V2Se3 (P21/m, #11) was studied in r2SCAN, where its volume equals 20.0 A^3/atom. Within r2SCAN shifted to the HSE06 gap, Na3Al2P2O8F3 (Cmc21, #36) is found to have a static index of refraction (electronic only) of 1.51, an ion-clamped dielectric constant of 2.29, a n(589 nm) of 1.52, a birefringence Δn at long wavelengths of 0.004, a birefringence (λ = 589 nm) of 0.004 and an Abbe number Vd of 95. PdRh4Ca2Sb3 (P-4m2, #115) was studied in r2SCAN, where its Bader partial charge averaged over Ca sites equals 1.44 e, its Bader partial charge averaged over Rh sites equals -0.71 e, its Bader partial charge averaged over Pd sites equals -0.39 e and its Bader partial charge averaged over Sb sites equals 0.11 e. Ni3SrGe2 (P63/mmc, #194) was studied in r2SCAN, where its small-sphere absorption in water over the 400–700 nm range equals 26 μm²/μm³ and its small-sphere absorption in water over the 700–1350 nm range equals 5.6 μm²/μm³. ordered Cd0.75Zn0.25Te (Amm2, #38) was studied in PET-OMat-S+D3(BJ) (machine-learned potential), where its volume equals 33.0 A^3/atom. Within r2SCAN, La2O4 (Immm, #71) is found to have a frequency of the highest phonon mode of 869 cm-1, a mean vibrational frequency of 280 cm-1, a Debye temperature ΘD based on the mean phonon frequency ⟨ω⟩ of 538 K, a largest frequency gap in the phonon band structure of 330 cm-1, a vibrational energy at 0 K of 52.1 meV per atom and a specific heat at constant volume at 298 K of 0.368 J g⁻¹ K⁻¹. amorphous germanium-silicon-antimony-tellurium (47 at.% Ge, 13 at.% Si, 9 at.% Sb and 31 at.% Te) was studied in r2SCAN with HSE06's shift (remark: a learned potential made the glass; this method failed a lab check: Tauc gap, between like materials), where its calculated Tauc bandgap Eg equals 0.450 eV. Within r2SCAN+rVV10, CaGeBi2 (I-42d, #122) is found to have an enthalpy of formation of -0.17 eV per atom. Tl3LiO2 (C2/m, #12) was studied in r2SCAN+rVV10, where its formation energy relative to the convex hull equals 22 meV per atom, its cohesive energy per atom equals 3.39 eV per atom, its ρ equals 9.30 g/cm³ and its ΔEf with SOC equals -0.936 eV per atom. Within a dielectric-dependent hybrid + SOC, PbHf0.25Sn0.75O3/lead metastannate grown on PbHf0.25Sn0.75O3(001) is found to have a hole barrier from PbHf0.25Sn0.75O3 into PbSnO3 of 0.024 eV, a calculated band gap of PbHf0.25Sn0.75O3 of 3.796 eV and a calculated band gap of PbSnO3 of 3.014 eV. BeLiBO3 (P-1, #2) was studied in r2SCAN, where its hole effective mass at 40° from the b axis equals 2.7 m_e, its hole effective mass at 26 degrees from the direction perpendicular to the bc plane equals 7.8 m_e and its hole effective mass at 9° from the c axis equals 17 m_e. Within r2SCAN, Pb2ZrTiO6 (Cm) is found to have an elastic tensor component C11 of 146 GPa, an elastic tensor component C12 of 55.6 GPa, an elastic tensor component C13 of 99.5 GPa, an elastic tensor component C22 of 228 GPa, an elastic tensor component C23 of 96.0 GPa and an elastic tensor component C33 of 216 GPa. ZnMg3Si2O8 (Cm, #8) (+3% [001] uniaxial strain) was studied in rigid-ion Morse (force field), where its volume equals 9.2 A^3/atom. Valence-band holes in TiAl2CaO6 (C2/c, #15) was studied in HSE06 + SOC (remark: The holes are so heavy that they may hop rather than move in bands, which the calculation assumes), where its peak thermoelectric power factor per relaxation time at 300 K equals 6.4 ×10¹⁰ W/(m K² s), its peak thermoelectric power factor per relaxation time at 600 K equals 7.3 ×10¹⁰ W/(m K² s) and its peak thermoelectric power factor per relaxation time at 900 K equals 8.3 ×10¹⁰ W/(m K² s). NiCo26K (P-3, #147) was studied in r2SCAN, where its ρ equals 7.60 g/cm³, its cohesive energy per atom equals 4.53 eV per atom and its density of states at the Fermi level equals 0.74 per eV per atom. Within r2SCAN+rVV10, WTe2 (R3m, #160) is found to have a bulk-to-shear modulus ratio of 1.37, a longitudinal acoustic velocity of 2.88 km/s, a shear-wave speed cs of 1.75 km/s, a Debye sound velocity vD of 1.93 km/s, a Debye temperature TD of 195 K and a κ_min of 0.41 W/m·K. In experiments on WTe2 (Pmn21), the Debye temperature is 134 K (from the heat capacity).